Simulation summary

crystal & symmetry & system & functional & remark & average volume per atom [Å³ per atom] & measured \\
\hline
Sb2SiS6 & #163 & - & r²SCAN+rVV10 & - & 22.2 & - \\
matlockite-type BaFI & #129 & - & SevenNet-0 (machine-learned potential) & doubtful: it relaxed to a cell whose proportions differ from the given one's by over 8% & 31.3 & volume 28.74 Å³/atom (diffraction) \\
intermetallic MnCoNiMg & #216 & - & r²SCAN+rVV10 & - & 12.5 & - \\
C6H6AgN3O4 & #14 & - & r²SCAN+rVV10 & - & 9.8 & volume 10.22 Å³/atom (298 K, diffraction) \\
Ta3CN2 & P-62m & - & r²SCAN+D3(BJ)-ATM & - & 10.9 & - \\
Ti4BN2 & #63 & - & r²SCAN & - & 11.0 & - \\
Y2Ru2Si2C & C2/m & - & r²SCAN & - & 16.8 & - \\
intermetallic NbRuPtZn & #119 & - & r²SCAN & - & 14.9 & - \\
NaAg2MnCl6 (sodium silver manganese chloride) & #1 & - & r²SCAN+U & - & 23.4 & - \\
yttrium dititanate (Y2Ti2O7) & #12 & - & r²SCAN & - & 14.7 & Y2Ti2O7 (Fd-3m): volume 11.70 Å³/atom (293 K, diffraction) \\
intermetallic PdAuAgIn & #47 & - & BLYP & doubtful: it relaxed to a cell whose proportions differ from the given one's by over 8% & 19.7 & - \\
chlorothiodithiazyl chloride (N2S3Cl2) & #4 & - & r²SCAN+rVV10 & - & 21.0 & - \\
NaLi2Mn(CO3)(PO4) & P-1 & - & r²SCAN+U & - & 11.1 & - \\
BaSrGa6AlIn & #44 & under biaxial strain of -1% in the (010) plane & r²SCAN & - & 22.7 & - \\
langbeinite-type Ba2Zr2Si3O12 & - & - & r²SCAN & - & 14.5 & - \\
intermetallic Ni4Zn3Al & #139 & at 5 GPa & HSE & - & 11.5 & - \\
intermetallic Co2AlSn2 & #164 & under biaxial strain of -1% in the (10-10) plane & r²SCAN & - & 15.6 & - \\
TiZn5Sb & P4/mmm & - & r²SCAN & - & 17.2 & - \\
LaTixGa1−xO3 (x = 0.875) & #62 & disordered solid solution & r²SCAN+U & - & 12.5 & - \\
Al2SiTe & I-42d & - & HSEsol & - & 25.9 & - \\
SrAg2GeS4 & I222 & - & r²SCAN+rVV10 & - & 22.1 & - \\
H4MnAs3NS6 & #146 & - & GGA-PBEsol & - & 16.9 & volume 17.63 Å³/atom (93 K, diffraction) \\
VFeCo4Ga2 & R-3m & - & r²SCAN & - & 11.7 & - \\
OsRh3In4 & Im-3m & - & r²SCAN+rVV10 & - & 16.3 & - \\
Te3Se & #12 & - & r²SCAN+rVV10 & - & 29.6 & - \\
intermetallic CoRhAu & #129 & - & r²SCAN & doubtful & 14.4 & - \\
Ni2CuSb (nickel copper antimonide) & #123 & - & PET-OMat-S (machine-learned potential) & - & 13.4 & - \\
Sr4PdSe3 (strontium palladium selenide) & #166 & - & r²SCAN+rVV10 & - & 30.1 & - \\
NaIrF5 & C2/c & - & r²SCAN & - & 14.7 & - \\
intermetallic Cu4Sn & #87 & - & optPBE-vdW & - & 14.3 & - \\
LaCoGeO5 & P212121 & no spin & r²SCAN+U+rVV10 & - & 11.1 & - \\
ThCr2Si2-type SrCo2Si2 & #139 & under biaxial strain of -0.5% in the (001) plane & r²SCAN+rVV10 & - & 16.2 & - \\